DFT results

iron diselenide (FeSe₂) (space group Pa3̄, cubic), electrons by r2SCAN + SOC (remark: The undoped crystal's own electrons and holes change the coefficient by 10 μV/K or more up to 10¹⁹ per cm³ at 600 K and up to 10¹⁹ at 900 K, and the second set's often at heavier doping and lower temperature too. Those values hang on the gap, and on giving electrons and holes the same relaxation time. r2SCAN usually makes a gap too narrow. HSE06 gives these bands a gap of 1.55 eV) => maximum PF/τ at 300 K 2.2 ×10¹⁰ W/(m K² s), maximum PF/τ at 600 K 6.0 ×10¹⁰ W/(m K² s), maximum PF/τ at 900 K 10 ×10¹⁰ W/(m K² s)
bilayer with molybdenum sulfide selenide on top of bismuth telluride by r2SCAN+rVV10 with HSE06 band edges (remark: this method failed a lab check: barrier for holes) => valence band step from MoSeS to Bi₂Te₃ 0.611 eV
Sr2OTe (space group P4/nmm), at 600 K by r2SCAN+rVV10 => third-order anharmonic force in classically sampled thermal configurations as a percent of the harmonic force 26, percentage contribution of four-phonon processes to the scattering of heat-carrying phonons 22, percentage of κ_lat carried by phonon coherences 9
Zn₂InAsO₆ (space group C2/c, monoclinic) by r2SCAN => electron occupation of the 3d subshell per zinc atom 9.9, DOS-weighted average of E − E_VBM over occupied Zn 3d states -4.21 eV, electron occupation of the 5s subshell per indium atom 0.5, DOS-weighted average of E − E_VBM over occupied In 5s states -5.14 eV, electron occupation of the 5p subshell per indium atom 0.7, DOS-weighted average of E − E_VBM over occupied In 5p states -3.61 eV
CaLaGe₂ (space group Amm2, orthorhombic) by r2SCAN => Bader volume averaged over Ca sites 15.2 Å3, Bader volume averaged over La sites 25.7 Å3, Bader volume averaged over Ge sites 31.2 Å3
Mn₄Fe₂Ga₃ (space group P3̄m1, trigonal) by r2SCAN (remark: metallic, and in good metals electrons carry most of the heat) => B/G ratio 2.15, longitudinal sound velocity 4.64 km/s, transverse speed of sound 2.48 km/s, average sound velocity 2.77 km/s, θD 346 K, κ_min 0.94 W m⁻¹ K⁻¹
K2AgAuTe2 (space group P-6m2), at 300 K by r2SCAN+rVV10 => median speed of the phonons responsible for heat conduction along the hardest heat-flow direction 1.1 km/s, median relaxation time of heat-carrying phonons along the lowest-κ direction 41 ps
Cs₂ThBr₈ (space group C2/m, monoclinic) by r2SCAN+rVV10 => dNN(Br–Br) 2.40 angstrom, minimum Th–Br interatomic distance 2.84 angstrom, minimum Cs–Br interatomic distance 3.50 angstrom
FePt₃ (space group P4/mmm, tetragonal), Pt-site Ni (NiPt) (site 2 of 2), 1 in 24 by r2SCAN (remark: doubtful) => net spin magnetisation per cell 1.317 μB
Ni₃Sn₄(001) on In₆WO₁₂(112̄0) by r2SCAN+rVV10 => shortest interatomic distance across the interface 2.03 angstrom, interface dipole potential 0.574 eV
WPtCu (space group I4mm, tetragonal) by PBEsol (remark: doubtful) => Drude plasma energy ħω_p along the c axis 4.105 eV
RaCo(SO₄)₂ (space group P1̄, triclinic) by r2SCAN+U => VB1–VB2 splitting in the spin channel of the VBM 0.14 eV
Hf₃GeO₈ (space group I4̄2m, tetragonal) by HSE06 => optical dielectric constant 4.27, refractive index 2.07, birefringence magnitude 0.067, sub-bandgap reflectance 0.121, high-frequency polarizability α∞ 16.2 Å³ per formula unit
CsMnFeCl₆ (space group P312, trigonal) by r2SCAN+U+rVV10 => magnitude of the Mn quadrupole coupling constant 4.53 MHz, max. NQR freq. (Mn) 1.36 MHz, Fe-site Vzz -0.29 ×10²¹ V/m², asymmetry parameter of the electric field gradient at Fe 0.00, Cl-site Vzz 8.70 ×10²¹ V/m², asymmetry parameter of the electric field gradient at Cl 0.88
Ag₂CdGeTeSe₃ (space group Cm, monoclinic), Ge-site Sb (SbGe), in the growth that favours it most by r2SCAN+rVV10 with HSE06 band edges => defect formation energy E^f for a mid-gap Fermi level 0.83 eV
α-PbO2-type SnO2 (space group Pbcn) by r2SCANh => calculated lowest direct bandgap 3.09 eV, ρ 7.11 g/cc [expt.: SnO2 (Pbcn): band gap = 3.74 eV (film, optical transmission); SnO2 (cassiterite, P42/mnm): density = 6.99 g/cm³ (pure material)]
ordered BaS₀.₂₅Se₀.₇₅(112̄0) slab (space group R3̄m, rhombohedral), 4.6 Å film by SOGGA => surface ionisation energy 4.21 eV
IrSbSe (space group Pca2₁, orthorhombic) by r2SCAN + SOC (remark: The undoped crystal's own electrons and holes change the coefficient by 10 μV/K or more up to 10¹⁸ per cm³ at 900 K, and the second set's often at heavier doping and lower temperature too. Those values hang on the gap, and on giving electrons and holes the same relaxation time. r2SCAN usually makes a gap too narrow. HSE06 gives these bands a gap of 1.55 eV) => thermoelectric power of the undoped crystal at 600 K with density-of-states scattering -827 μV K⁻¹, thermoelectric power of the undoped crystal at 900 K with density-of-states scattering -571 μV K⁻¹
SrCuAu11 (space group C2/m) by r2SCAN => unscreened Drude ħω_p 5.18 eV, lowest bare plasma energy over all polarisations 4.66 eV, −ε′/ε″ (633 nm) 1.0, solar absorptance of an opaque sample 30 %, visible light transmission (VLT) through a 10 nm film 39 %, width of the hyperbolic frequency range 0.00 eV
Ba₃Ag₄In₂ (space group C2/m, monoclinic) by r2SCAN => In-site Vzz 8.88 ×10²¹ V/m², asymmetry parameter of the electric field gradient at In 0.40, magnitude of the In quadrupole coupling constant 166 MHz, max. NQR freq. (In) 27.3 MHz
Mg₅Pt₂AgIn₂ (space group P4/mbm, tetragonal) by r2SCAN => electronic density of states N(EF) with SO coupling 0.34 per eV per atom
Tm2H2BrCl3 (space group P3m1) by r2SCAN+rVV10 (remark: 4f levels left out) => energy above the hull (EAH) 2 meV per atom, ρ 5.69 g/cc
HfPtAu (space group I4mm, tetragonal) by r2SCAN => mean atomic volume 17.7 Å3/atom
orthorhombic neodymium ferrite by r2SCAN+U => phonon free energy at 50 K 59 meV per atom, phonon free energy at 100 K 58 meV per atom, phonon free energy at 200 K 48 meV per atom, phonon free energy at 298 K 31 meV per atom, phonon free energy at 600 K -61 meV per atom, phonon free energy at 1000 K -238 meV per atom